Simulation summary

formula  space group  measured  method  average plasma frequency ω_p [eV]
Ti₃Si₂  P4/mbm  -  r²SCAN, from the Fermi surface  3.45
Mg3TiNi2  Fd-3m  -  r²SCAN, from the Fermi surface  2.65
K₂Ni₁₂As₇  P6̄  -  r²SCAN, from the Fermi surface  2.49
HfPo  P4/nmm  -  r²SCAN+D4, from the Fermi surface  2.34
ScTiN₂  R3̄m  -  r²SCAN, from the Fermi surface  5.69
TaS₂  R3m  TaS2 (P63/mmc): plasma energy 2.98 eV (single crystal, in the basal plane, in-plane reflectivity)  r²SCAN, from the Fermi surface  3.83
Ni₃RhAl₄  P4/mmm  -  r²SCAN, from the Fermi surface  5.50
SrInSn₄  Immm  -  r²SCAN, from the Fermi surface  4.84